With r2SCAN with spin–orbit coupling, we obtain for HfS2 (R-3m) (remark: The undoped crystal's own electrons and holes change the coefficient by 10 μV/K or more up to 10¹⁸ per cm³ at 900 K, and the second set's often at heavier doping and lower temperature too. Those values hang on the gap, and on giving electrons and holes the same relaxation time. r2SCAN usually makes a gap too narrow. HSE06 gives these bands a gap of 1.80 eV) a Seebeck coefficient S (undoped, DOS scattering, 600 K) of -266 μV/K and a Seebeck coefficient S (undoped, DOS scattering, 900 K) of -140 μV/K.
With DFT (r2SCAN), we obtain for tetragonal CeCoPH (P4/nmm, #129) an electron occupation of the 5d subshell per cerium atom of 2.3, an EF-referenced center of mass of the occupied Ce 5d partial DOS of -3.19 eV, an electron occupation of the 4f subshell per cerium atom of 1.1, an EF-referenced center of mass of the occupied Ce 4f partial DOS of -0.48 eV, an electron occupation of the 3d subshell per cobalt atom of 7.9 and an EF-referenced center of mass of the occupied Co 3d partial DOS of -2.18 eV.
With DFT (r2SCAN), we obtain for Mg4NiZn3 (P4/mmm) a ⟨q_Bader⟩(Mg) of 1.55 e, a ⟨q_Bader⟩(Ni) of -1.81 e and a ⟨q_Bader⟩(Zn) of -1.46 e.
Calculations on orthorhombic C₂H₁₀BGa (P2₁2₁2₁, #19) with r2SCAN with spin–orbit coupling yield a band gap Eg including spin-orbit coupling (r2SCAN) of 5.80 eV.
Calculations on cubic Ti (Im-3m, #229) with PBEsol+SOC yield a density of states within about 0.2 eV of the Fermi energy of 2.300 states/eV per atom and a mean Fermi speed of 2.965 10⁵ m/s.
Calculations on Mg2PtSi (P63/mmc) with r2SCAN with spin–orbit coupling (remark: The undoped crystal's own electrons and holes change the coefficient by 10 μV/K or more up to 10²¹ per cm³ at 300 K, up to 10²¹ at 600 K and up to 10²¹ at 900 K, and the second set's often at heavier doping and lower temperature too. Those values hang on the overlap, and on giving electrons and holes the same relaxation time) yield an intrinsic Seebeck coefficient along the a axis at 300 K of 3 μV/K, an intrinsic Seebeck coefficient along the a axis at 600 K of 6 μV/K, an intrinsic Seebeck coefficient along the a axis at 900 K of 8 μV/K, a thermoelectric power of the undoped crystal parallel to the c axis at 300 K of -22 μV/K, a thermoelectric power of the undoped crystal parallel to the c axis at 600 K of -50 μV/K and a thermoelectric power of the undoped crystal parallel to the c axis at 900 K of -77 μV/K.
Calculations on LaRhIrAs2 (P4/nmm) with DFT (r2SCAN) (remark: metallic, and in good metals electrons carry most of the heat) yield a bulk modulus divided by modulus of rigidity of 2.57, a longitudinal speed of sound of 4.72 km/s, a transverse sound velocity of 2.39 km/s, an average sound speed v_avg of 2.68 km/s, a Debye temperature of 300 K and a κph,min of 0.75 W/(m K).
Calculations on CsPuMo2O8 (P-3m1) with DFT (r2SCAN) yield an average electron effective mass of 5.70 m₀.
Calculations on rhombohedral SbAs (R-3m, #166) with DFT (r2SCAN) yield a computed electronic band gap of 0.00 eV. When SbAs (R3m) is measured, the band gap is 0 eV (metallic, no gap).
With PBE0, we obtain for aluminum-site carbon adjacent to oxygen-site carbon in corundum (Al₂O₃) (remark: C_Al–C_O(+5) may not be converged; the host may rearrange around C_Al–C_O(+4); the host may rearrange around C_Al–C_O(+5); a level of C_Al–C_O may be missing) a (5+/4+) transition level above the valence band of 1.61 eV.
Calculations on a disordered solid solution of Ge₀.₃₇₅Sn₀.₆₂₅S (Pnma, #62) with hybrid DFT (HSE06) yield an Eg to the CB edge at Γ of 1.59 eV, a band gap from the valence band maximum to the conduction band edge near k = (0, 0.38, 0.22) of 1.65 eV and a band gap from the valence band maximum to the conduction band edge near k = (0, 0.48, 0.09) of 1.68 eV.
Calculations on P4₂/m La₂Pd₂O₅(110)/C2/c SrGa₄O₇(100) with r2SCAN+rVV10 with HSE06 band edges yield a valence band offset Ev(La₂Pd₂O₅) − Ev(SrGa₄O₇) of 1.33 eV and a conduction band offset Ec(La₂Pd₂O₅) − Ec(SrGa₄O₇) of -0.18 eV.
With DFT (r2SCAN), we obtain for the (10-10) surface of hexagonal ZrP (P63/mmc) (ending in P (out of Zr2P) over 2 Zr (out of Zr2P) and 2 P) an E_vac − EF of 4.05 eV.
With r2SCAN+rVV10, we obtain for rock salt AmSb an average volume per atom of 31.9 Å^3/atom. In experiments on it, the volume is 30.37 Å³/atom (diffraction).
Calculations on a nitrogen interstitial in wurtzite ZnO with hybrid DFT (HSE06) (remark: further charges may be stable) yield a ZPL energy for hole capture by the 0 charge state of 1.93 eV, an E_rel (h⁺ capture at q = 0) of 1.08 eV, an average phonon energy for hole capture in charge state 0 of 97 meV, a lower-bound estimate of the Huang–Rhys parameter S for hole trapping in charge state 0 of 11.2, a ΔEb (classical, nonradiative hole capture, q = 0) of 0.17 eV and an emission peak energy for radiative hole capture in charge state 0 of 0.85 eV.
Calculations on triclinic C₆H₁₄N₄S₂ (P-1, #2) with r2SCAN+rVV10 yield an average electron effective mass of 8.30 m₀.
With DFT (r2SCAN), we obtain for SrAuIn3 (I4mm) a L* value of 81, an a* coordinate in CIELAB color space of 5, a CIELAB b* of -2 and a chroma C* of 5.
With DFT (r2SCAN), we obtain for BaNiCuAl5 (Imm2) a Ba 5d contribution to N(EF) in states per eV per Ba atom of 0.32, a Ni 3d contribution to N(EF) in states per eV per Ni atom of 0.31, a Cu 3d contribution to N(EF) in states per eV per Cu atom of 0.070 and an Al 3p contribution to N(EF) in states per eV per Al atom of 0.25.
With DFT (r2SCAN), we obtain for tetragonal CaCo₂Ga₂ (I4/mmm, #139) a free-carrier plasma frequency of 1.75 eV, a vF,rms of 2.82 ×10⁵ m/s, a bulk resistivity × electron mean free path of 47.0 ×10⁻¹⁶ Ω m², a minimum plasma frequency of 0.76 eV, a maximum plasma energy ħω_p of 2.08 eV and a ρ × λ (best axis) of 33.7 ×10⁻¹⁶ Ω m².
Calculations on orthorhombic CoInIrS₄ (Imma, #74) with r2SCAN+rVV10 yield a largest local moment of 2.26 μ_B, a magnetization of 0.00 T and an energy gain of the FM state over the most stable alternative spin configuration of -39 meV per magnetic atom.
With AM05, we obtain for tetragonal BaSrHgGe (P4₂/mmc, #131) (remark: doubtful: it includes the strain energy of another functional's geometry) an energy per atom referenced to the F-43m atomic arrangement of 93.12 meV/atom.
With DFT (r2SCAN), we obtain for tetragonal Mg₂NF (I4₁/amd, #141) a mean αL (1000 K) of 13.5 ppm/K.
Calculations on AlB2-type ZrB₂ (T = 600 K) with DFT (r2SCAN) yield a 100 × F_cubic/F_harmonic at classical thermal displacements of 15, a percentage contribution of four-phonon processes to the scattering of heat-carrying phonons of 4 and a 100 × κC/(κP + κC) of 0.00.
With r2SCAN+DMFT at 600 K with a fixed double counting, paramagnetic, we obtain for orthorhombic Fe₂AlB₂ (Pbam, #55) (double counting: fixed, bands: r2scan, kelvin: 600) an energy gap from paramagnetic DMFT of 0.0 eV, a maximum persistent local magnetic moment along one axis in the paramagnetic state (DMFT) of 0.78 μ_B and a max. local √⟨m_z²⟩ (DMFT) of 1.78 μ_B. In experiments on Fe2AlB2 (Cmmm), the band gap is 0 eV (metallic, no gap).